DFT results

| compound | space group | case | functional | volume per atom [Å³ per atom] | experimental value |
|---|---|---|---|---|---|
| tetragonal indium bismuthide | #129 | under biaxial strain of +2.4% in the (110) plane | DFT-r2SCAN | 32 | unstrained InBi (P4/nmm): volume = 29.88 Å³/atom (diffraction) |
| GeCu2O4 | Fddd | -1% biaxial strain in the (110) plane | DFT-HSE06 | 11 | - |
| NbIrZn2 | Pmmn | - | DFT-r2SCAN | 15 | - |
| VNiIrPt | Pmmm | - | MS-B86bl | 13 | - |
| rhombohedral PtNi2Ge4 | #166 | - | BEEF-vdW | 16 | - |
| ZrSiAs | Pnma | - | DFT-r2SCAN | 18 | - |
| cubic Nb3MoMn8Sn4 | #221 | - | DFT-r2SCAN | 16 | - |
| rhombohedral boron nitride | - | under biaxial strain of +1.5% in the (0001) plane | r2SCAN+rVV10 | 9 | unstrained BN (F-43m): volume = 5.91 Å³/atom (diffraction) |
| CsCdPuS3 | Cmcm | - | r2SCAN+rVV10 | 29 | - |
| trigonal AuScTe2 | #164 | - | r2SCAN+rVV10 | 26 | - |
| ScInAl2N4 | C2/m | +1% biaxial strain in the (001) plane | DFT-r2SCAN | 10 | - |
| BiS2 | C2/m | - | r2SCAN+rVV10 | 24 | - |
| tetragonal Ti5NbZn2 | #139 | - | DFT-r2SCAN | 16 | - |
| CuSn(NH3)2(OH)6 | P-1 | - | r2SCAN+U+rVV10 | 8 | volume = 7.88 Å³/atom (diffraction) |
| rhombohedral Ti3ON | #161 | - | DFT-r2SCAN | 11 | - |
| monoclinic BaAgB3S6 | #9 | - | DFT-r2SCAN | 23 | - |
| tetragonal ordered Mg0.5Cd0.5Se | #115 | - | DFT-r2SCAN | 28 | - |
| orthorhombic Bi2OTe2 | #36 | - | mBEEF | 30 | - |
| CeRhTe | F-43m | - | DFT-r2SCAN | 25 | - |
| trigonal NaBaTbCl6 | #163 | - | r2SCAN+rVV10 | 31 | - |
| HoMn6Sn6 | P6/mmm | - | DFT-r2SCAN | 19 | - |
| SnTe3 | P21 | - | DFT-r2SCAN | 33 | - |
| LaNbSi3 | P63/mmc | - | DFT-r2SCAN | 20 | - |
| tetragonal ordered Ca0.5Sr0.5VO3 | #121 | external pressure of 4 GPa | BEEF-vdW | 11 | - |